Simulation summary

DFT (r2SCAN) run on cubic GaLa3N (space group Pm-3m), (210)-oriented surface finished: vacuum work function = 2.50 eV
r2SCAN+U run on monoclinic MnO8Rh2Te (space group P2/m) finished: μ0M = 0.27 T, spin polarisation at the Fermi level = 97 %
r2SCAN+U run on triclinic Co3O12ScSr6 (space group P1) finished: mean atoms-in-molecules (AIM) basin volume for Sr = 15.7 Å^3, mean atoms-in-molecules (AIM) basin volume for Co = 7.9 Å^3, mean atoms-in-molecules (AIM) basin volume for Sc = 8.8 Å^3, mean atoms-in-molecules (AIM) basin volume for O = 13.0 Å^3
r2SCAN+rVV10 run on trigonal BaMg2Sb2 (space group P-3m1), (10-11)-oriented surface finished: specific surface energy = 0.50 J m⁻²
hybrid DFT (HSE06) run on glassy Ge33.33O66.67 (at.%), fluorine replacing oxygen, mean across sites, Fermi energy at the valence band edge, with molecular F2 and molecular O2 as reference states (remark: this method failed its lab check; a learned potential made the glass) finished: E_f (q = +1) = -3.15 eV, E_f (q = 0) = 0.80 eV, E_f (q = -1) = 4.46 eV
r2SCAN+rVV10 shifted to the HSE06 gap run on triclinic C11H8Cl2N2OS (space group P-1) finished: static refractive index n(0) = 1.82, electronic part of the relative permittivity (εel) = 3.31, refractive index n (λ = 589 nm) = 1.87, long-wavelength Δn = 0.323, birefringence at 589 nm = 0.358, Abbe number Vd = 23
r2SCAN+rVV10 run on Sn(100) deposited on Pt(111), fit 2 finished: interface separation energy = 2.97 J m⁻², shortest film–substrate distance = 2.63 Å, contact potential across the interface = -1.69 eV
r2SCAN+U run on cubic Cr4FeMgO8 (space group F-43m) finished: min ω_opt(Γ) = 154 cm⁻¹
hybrid DFT (HSE06) run on fluorite zirconium dioxide finished: theoretical lowest direct bandgap = 5.42 eV; vs experiment: ZrO2 (monoclinic, P21/c): smallest direct gap 5.3 eV (electron energy loss spectroscopy)
r2SCAN+SOC run on Cu2CdSiS4 (space group Aem2) finished: mean density of states in a window of roughly ±0.4 eV centred on EF = 0.207 states/eV per atom
DFT (r2SCAN) run on tetragonal AuP4Sn5 (space group I4/mmm) finished: reflectance at 450 nm = 70 %, reflectance at 550 nm = 68 %, reflectance at 633 nm = 70 %, reflectance at 650 nm = 70 %
DFT (r2SCAN) run on orthorhombic Al3Ir2NiTi2Zr (space group Amm2) finished: incompressibility = 176 GPa